{"compound": "Lu3BiO3", "space_group": "C2/m", "method": "r2SCAN+D3(BJ)-ATM", "formation energy [eV/atom]": -3.01}
{"compound": "AlVAsO6", "space_group": "P42nm", "method": "r2SCAN+U and HSE06", "largest longitudinal e [C/m²]": 0.29, "largest longitudinal d [pC/N]": 0.8, "largest shear d [pC/N]": 2.0, "size of hydrostatic d [pC/N]": 0.0, "largest longitudinal g [mV m/N]": 5.4, "largest thickness coupling k2 [%]": 0.1}
{"compound": "CoGaGe", "space_group": "Pnma", "system": "(001) plane strained biaxially by -0.75%", "method": "BEEF-vdW", "density of states within about 0.4 eV of the Fermi level [states/eV per atom]": 0.628, "energy relative to the unstrained cell [meV/atom]": 0.969, "mean in-plane stress, positive in tension [GPa]": -1.133}
{"compound": "FeBi2HfO6", "space_group": "P21/c", "system": "(010) surface, 9.0 Å thin film", "method": "r2SCAN meta-GGA", "magnetic moment [μB/atom]": 0.40}
{"compound": "Tl2Te3", "space_group": "Cc", "method": "r2SCAN+rVV10", "mean Bader basin volume (Tl) [Å³]": 31.7, "mean Bader basin volume (Te) [Å³]": 37.1}
{"compound": "Ba2HfO4", "space_group": "Pbam", "system": "p-type transport", "method": "r2SCAN with spin–orbit coupling", "highest power factor over relaxation time (300 K) [×10¹⁰ W/(m K² s)]": 20, "highest power factor over relaxation time (600 K) [×10¹⁰ W/(m K² s)]": 28, "highest power factor over relaxation time (900 K) [×10¹⁰ W/(m K² s)]": 30}
{"compound": "NbPt2Be", "space_group": "P4/mmm", "method": "r2SCAN meta-GGA", "interband ε2 (3 eV)": 15, "interband ε2 (5 eV)": 11}
{"compound": "KNaIrCl6", "space_group": "P-31c", "method": "r2SCAN+rVV10", "energy above hull [meV/atom]": 63, "cohesive energy [eV/atom]": 3.30, "density [g/cm³]": 3.15, "formation energy with spin-orbit coupling [eV/atom]": -1.374, "cohesive energy with spin-orbit coupling [eV/atom]": 3.21}
{"compound": "RbLiMoO4", "space_group": "Cc", "method": "r2SCAN meta-GGA", "nearest neighbours (Mo–O) [Å]": 1.77, "nearest neighbours (Li–O) [Å]": 1.90, "nearest neighbours (Rb–O) [Å]": 2.92}
{"compound": "Ge2SiS4", "space_group": "P21/c", "system": "(100) surface, Ge termination above S, from the bulk band edges", "method": "HSE06 hybrid DFT", "surface electron affinity [eV]": 3.01}
{"compound": "CuAuZn2", "space_group": "I4/mmm", "method": "r2SCAN meta-GGA", "resistivity times mean free path along worst axis [×10⁻¹⁶ Ω m²]": 8.27}
{"compound": "Bi3AsTe3", "space_group": "P21/m", "system": "(001) surface, Te termination above BiTe", "method": "r2SCAN+rVV10", "outer atoms move out from slab middle (Te) [Å]": -0.01}
{"compound": "15R-ZnS", "space_group": "R3m", "system": "at 300 K", "method": "r2SCAN meta-GGA", "lattice thermal conductivity (a) [W/(m K)]": 33, "lattice thermal conductivity (b) [W/(m K)]": 33, "lattice thermal conductivity (c) [W/(m K)]": 33, "measured": "ZnS (cubic, F-43m): thermal conductivity = 27 W/(m K) (single crystal, undoped); ZnS (wurtzite, P63mc): thermal conductivity = 27 W/(m K) (in the basal plane)"}
{"compound": "Sc9HfIn2", "space_group": "P4/mmm", "method": "r2SCAN meta-GGA", "remark": "metallic, and in good metals electrons carry most of the heat", "bulk over shear modulus": 1.61, "longitudinal sound speed [km/s]": 4.98, "transverse sound speed [km/s]": 2.90, "mean sound speed [km/s]": 3.22, "Debye temperature [K]": 334, "minimum lattice thermal conductivity [W/(m K)]": 0.73}
{"compound": "ZrNiZnSi2", "space_group": "I-4m2", "method": "HSE06 hybrid DFT", "remark": "without LO-TO splitting", "highest zone-center phonon [cm-1]": 529}
{"compound": "CsLiCdF6", "space_group": "P-31c", "method": "r2SCAN meta-GGA", "calculated band gap [eV]": 0.00}
{"compound": "Cr1.5Fe1.5C", "space_group": "Pnma", "system": "random alloy", "method": "r2SCAN meta-GGA", "mixing energy [meV/atom]": 37.1, "interaction parameter [eV per shared site]": 0.198, "net spin moment [μB/atom]": 0.77, "density [g/cm³]": 7.43, "volume above Vegard's law [%]": 0.3}
{"compound": "ordered Ba1.5Sr0.5ZnWO6", "space_group": "R3m", "system": "nitrogen replacing oxygen (N_O), 9b (0.17 0.83 0.08), allowed μi giving the lowest defect E_form", "method": "r2SCAN with HSE06 band edges", "formation energy with Fermi level at valence band top (charge +3) [eV]": -1.83, "formation energy with Fermi level at valence band top (charge 0) [eV]": 2.67, "formation energy with Fermi level at valence band top (charge -1) [eV]": 4.29}
{"compound": "Hf2MoGa", "space_group": "P4/mmm", "method": "r2SCAN meta-GGA", "formation energy [eV/atom]": -0.34}
{"compound": "Cs2KNpO4", "space_group": "P2/m", "method": "r2SCAN meta-GGA", "sizes of spin moments (with spin-orbit coupling, Np) [μB]": 1.61, "net spin moment (with spin-orbit coupling) [μB per formula unit]": 1.90}
{"compound": "orthorhombic RuB2", "system": "oxygen replacing boron (O_B), substituted fraction x = 1/16", "method": "DFT (PBEsol)", "density of states within about 0.4 eV of the Fermi level [states/eV per atom]": 0.244}
{"compound": "MoRuRhIr", "space_group": "Pmmm", "method": "r2SCAN meta-GGA", "colour CIELAB (L*)": 87, "colour CIELAB (a*)": 1, "colour CIELAB (b*)": -1, "colour CIELAB (C*)": 1}
{"compound": "Ca2MgCu", "space_group": "Cmcm", "method": "r2SCAN meta-GGA", "resistivity times mean free path along worst axis [×10⁻¹⁶ Ω m²]": 17.2}
{"compound": "VPd6In", "space_group": "P4/mmm", "method": "r2SCAN meta-GGA", "formation energy [eV/atom]": -0.40}
{"compound": "RbTl2SnBr5", "space_group": "Cmcm", "method": "r2SCAN+rVV10", "energy above hull [meV/atom]": 57, "cohesive energy [eV/atom]": 2.93, "density [g/cm³]": 5.29, "formation energy with spin-orbit coupling [eV/atom]": -1.068}
{"compound": "IrSn4", "space_group": "Ccce", "method": "r2SCAN meta-GGA", "resistivity times mean free path along worst axis [×10⁻¹⁶ Ω m²]": 24.2}
{"compound": "ScNbRh2", "space_group": "P4/mmm", "method": "r2SCAN meta-GGA", "volume [Å³/atom]": 16.1}
{"compound": "GaGeTeSe glass (atomic ratio Ga:Ge:Te:Se = 17:45:12:26)", "method": "r2SCAN+rVV10", "remark": "a learned potential made the glass", "harmonic heat capacity (100 K) [J/(g K)]": 0.212, "harmonic heat capacity (150 K) [J/(g K)]": 0.256, "harmonic heat capacity (200 K) [J/(g K)]": 0.277, "harmonic heat capacity (250 K) [J/(g K)]": 0.288, "harmonic heat capacity (300 K) [J/(g K)]": 0.295, "harmonic heat capacity (400 K) [J/(g K)]": 0.301}
{"compound": "Pd4AuAgSn4", "space_group": "Pm", "method": "DFT (PBEsol)", "elastic Debye temperature [K]": 205.1}
{"compound": "CaMoO3", "space_group": "I4/mcm", "system": "at the lattice parameters of SrMoO3", "method": "r2SCAN meta-GGA", "calculated band gap [eV]": 0.00}
{"compound": "Sr2In2O5", "space_group": "I-42m", "method": "r2SCAN+D4", "volume [Å³/atom]": 16.0, "measured": "Sr2In2O5 (Ima2): volume = 15.46 Å³/atom (diffraction)"}
{"compound": "LaAgOTe", "space_group": "P4/nmm", "method": "r2SCAN meta-GGA", "remark": "without LO-TO splitting", "highest zone-center phonon [cm-1]": 406}